Simulation summary

Measurements on InAs (F-43m) find a volume of 27.79 Å³/atom (diffraction). When zinc-blende InAs is calculated with DFT (r2SCAN), the volume is 29 A^3/atom.
When orthorhombic RuNiMg<sub>2</sub>As<sub>2</sub> (Ibam, #72) is calculated with DFT (r2SCAN), the wavelength at the reflectance minimum is 570 nm and the reflectance R(λ<sub>dip</sub>) is 32 %.
When tetragonal ordered CdSe<sub>0.5</sub>S<sub>0.5</sub> (P-4m2, #115) is calculated with r²SCAN+rVV10, the density-of-states mass of conduction electrons is 0.12 m0, the effective density of states in the conduction band at 300 K is 1.1e+18 cm⁻³, the splitting between the lowest and second-lowest conduction bands is 2.28 eV, the hole effective mass m<sub>p</sub>* is 0.77 m0, the hole DOS effective mass is 1.7 m0 and the effective valence band density of states (300 K) is 5.6e+19 cm⁻³.
When triclinic C<sub>15</sub>H<sub>12</sub>Br<sub>2</sub>O<sub>3</sub> (P-1, #2) is calculated with r²SCAN+rVV10 shifted to the HSE06 gap, the long-wavelength refractive index is 1.84, the ε<sub>∞</sub> is 3.38, the real part of the complex refractive index at 589 nm is 1.91, the Δn(λ → ∞) is 0.419, the refractive-index anisotropy at 589 nm is 0.500 and the Abbe coefficient is 15.
When orthorhombic PtZnMgO<sub>4</sub> (Imma, #74) is calculated with r²SCAN + SOC, the undoped electrical conductivity over relaxation time along the a axis at 900 K is 0.0011 ×10¹⁸ per Ω m s, the σ<sub>bb</sub>/τ at zero doping and T = 900 K is 0.00095 ×10¹⁸ per Ω m s and the intrinsic c-axis conductivity per unit relaxation time (σ<sub>c</sub>/τ) at T = 900 K is 0.0011 ×10¹⁸ per Ω m s.
We ran DFT (r2SCAN) on Cs3Cu2NbTe4I2 (I-42m) and found that its shear modulus of elasticity is 2 GPa and its Young modulus is 7 GPa.
We ran DFT (r2SCAN) on LiAlSi2O6·H2O (P1) (remark: signs depend on the cell's orientation) and found that its ionic contribution to the clamped EO tensor element r<sub>11</sub> is 0.43 pm/V, its ionic contribution to the clamped EO tensor element r<sub>53</sub> is -0.38 pm/V, its ionic contribution to the clamped EO tensor element r<sub>31</sub> is -0.29 pm/V, its ionic contribution to the clamped EO tensor element r<sub>63</sub> is 0.33 pm/V, its ionic contribution to the clamped EO tensor element r<sub>23</sub> is 0.17 pm/V and its ionic contribution to the clamped EO tensor element r<sub>41</sub> is 0.24 pm/V.
We ran r²SCAN+rVV10 on monoclinic RhPt<sub>5</sub>Se<sub>12</sub> (C2/m, #12) and found that its nearest-neighbour Rh–Se distance is 2.49 angstrom and its nearest-neighbour Pt–Se distance is 2.51 angstrom.
We ran hybrid DFT (HSE06) on trigonal NbTa<sub>2</sub>Si<sub>3</sub>C<sub>6</sub> (P3m1, #156) and found that its volume is 12 A^3/atom.
When BN/W<sub>0.25</sub>Mo<sub>0.75</sub>Se<sub>2</sub> bilayer is calculated with r²SCAN+rVV10, the interlayer binding energy per unit area is 17.3 meV Å⁻², the van der Waals gap is 3.49 angstrom and the interface dipole (ID) is -0.162 eV.
When Sr2Ag3InSb4 (P-4m2) is calculated with r²SCAN+rVV10, the density of states at the Fermi level is 0.20 per eV per atom.
We ran r²SCAN+rVV10 on a-As<sub>0.23</sub>S<sub>0.77</sub> (remark: a learned potential made the glass) and found that its mean Born charge of As is 1.71 e and its mean Born charge of S is -0.52 e.
We ran DFT (r2SCAN) on Ta3O2 (Aem2) and found that its Ta 5d PDOS at E<sub>F</sub> (states/eV/Ta atom) is 0.072 and its O 2p PDOS at E<sub>F</sub> (states/eV/O atom) is 0.008.
We ran r²SCAN+rVV10 on orthorhombic CdSr<sub>2</sub>As<sub>2</sub> (Cmc2<sub>1</sub>, #36) (at 300 K) and found that its κ<sub>ph</sub> ∥ a is 2.6 W m⁻¹ K⁻¹, its lattice thermal conductivity along the b axis is 1.5 W m⁻¹ K⁻¹ and its κ<sub>ph</sub> ∥ c is 1.9 W m⁻¹ K⁻¹.
Experiment gives Mo3C2 (phase not stated) a formation enthalpy of -64 kJ/mol. When Mo3C2 (P4/mbm) is calculated with DFT (r2SCAN), the ΔE<sub>f</sub> is 0.2 eV/atom.
When a Co-for-Ca substitution (Co<sub>Ca</sub>) in tetragonal Au<sub>2</sub>CaO<sub>4</sub> (I4<sub>1</sub>/a, #88) is calculated with hybrid DFT (HSE06), the (+1/0) defect level above the top of the valence band is 0.46 eV and the (+1/0) defect level below the bottom of the conduction band is 2.89 eV.
We ran DFT (PBEsol) on tetragonal AlAgSr<sub>2</sub> (P4/mmm, #123) and found that its volume is 29 A^3/atom.
We ran r²SCAN with HSE06 band edges on a Cu-for-Zn substitution (Cu<sub>Zn</sub>) in tetragonal Zn<sub>3</sub>P<sub>2</sub>S<sub>8</sub> (P-4n2, #118) (site 2a at 0 0 0) (remark: further charges may be stable) and found that its (0/-1) defect level above the top of the valence band is 0.90 eV and its (0/-1) defect level below the bottom of the conduction band is 2.56 eV.
When hexagonal Ni<sub>7</sub>Sc (P-6m2, #187) is calculated with DFT (r2SCAN), the ΔE<sub>f</sub> is -0.1 eV/atom.
Experimentally, V7O13 (P-1) has a formation enthalpy of -4811.5 kJ/mol (298 K). When triclinic V<sub>7</sub>O<sub>13</sub> (P1, #1) is calculated with r²SCAN+U, the ΔE<sub>f</sub> is -2.5 eV/atom.
Experiment gives FeNaO2 (Pna21) a formation enthalpy of -698.3 kJ/mol (orthorhombic, 298 K). When β-FeNaO<sub>2</sub> is calculated with hybrid DFT (HSE06), the ΔE<sub>f</sub> is -1.8 eV/atom.
We ran DFT (r2SCAN) on trigonal SnNaCsF<sub>6</sub> (P312, #149) and found that its fluorine 2p occupation number per atom is 5.7 and its DOS-weighted average of E − E<sub>VBM</sub> over occupied F 2p states is -0.89 eV.
We ran r²SCAN+rVV10 on 2H-MoSe2 (P63/mmc) (at 600 K) and found that its median v<sub>g</sub> of heat-carrying phonons along the κ<sub>max</sub> direction is 2.6 km s⁻¹ and its median phonon lifetime (heat-carrying modes, κ<sub>max</sub> direction) is 14 ps.
When orthorhombic AlZnAsSe (Pmm2, #25) is calculated with DFT (r2SCAN), the ΔE<sub>f</sub> is -0.7 eV/atom.
When mobile holes (h⁺) in orthorhombic SiSeS (Ima2, #46) is calculated with r²SCAN + SOC, the thermoelectric power at 300 K and a carrier density of 1e+18 cm⁻³ is 646 uV/K, the thermoelectric power at 300 K and a carrier density of 1e+19 cm⁻³ is 448 uV/K, the thermoelectric power at 300 K and a carrier density of 1e+20 cm⁻³ is 253 uV/K and the thermoelectric power at 300 K and a carrier density of 1e+21 cm⁻³ is 77 uV/K.
When rhombohedral SnCuAu<sub>2</sub> (R3m, #160) is calculated with rev-vdW-DF2 (remark: doubtful: it includes the strain energy of another functional's geometry), the ΔE<sub>f</sub> is 0.0 eV/atom.
When triclinic C<sub>28</sub>H<sub>36</sub>O<sub>2</sub>S<sub>4</sub>Si<sub>2</sub> (P-1, #2) is calculated with r²SCAN+rVV10, the energy above the convex hull is 198 meV/atom, the cohesive energy of the solid is 4.67 eV/atom and the ρ<sub>calc</sub> is 1.38 g/cm3.
We ran r²SCAN + SOC on K3Cu3As2 (R-3m) (remark: The undoped crystal's own electrons and holes change the coefficient by 10 μV/K or more up to 10¹⁸ per cm³ at 900 K, and the second set's often at heavier doping and lower temperature too. Those values hang on the gap, and on giving electrons and holes the same relaxation time. r2SCAN usually makes a gap too narrow. HSE06 gives these bands a gap of 2.04 eV) and found that its Seebeck coefficient S of the undoped material at 900 K is -616 uV/K.
We ran DFT (r2SCAN) on monoclinic Ru<sub>3</sub>LuO<sub>9</sub> (P2<sub>1</sub>/m, #11) and found that its mean-field transition temperature T<sub>MF</sub> is 627 K and its θ<sub>CW</sub> is -586 K.
We ran DFT (r2SCAN) on a (103)-oriented HoCo2Si2 surface (I4/mmm) (spin-restricted) and found that its surface energy per unit area is 2.0 J m-2.
We ran r²SCAN shifted to the HSE06 gap on tetragonal TaRuZnO<sub>6</sub> (P4<sub>2</sub>nm, #102) and found that its refractive index at 589 nm (E ⊥ c) is 2.94 and its refractive index n<sub>c</sub> at 589 nm is 2.87.
When ZnTe(110)/GeS(001), lattice match 2 is calculated with r²SCAN+rVV10 with HSE06 band edges, the valence band offset (film relative to the substrate) is -0.143 eV and the conduction band offset (film relative to the substrate) is 0.202 eV.